DFT results

Experimentally, Mo2TeSe3 (alloy, P63/mmc) has an optical gap of 1.42 eV (1 layer, photoluminescence peak).
Q: What does HSE06, with r2SCAN's spin-orbit correction give for Mo$_{2}$TeSe$_{3}$ (space group P3m1, No. 156)?
A: The computed bandgap of the PV cell absorber is 1.07 eV.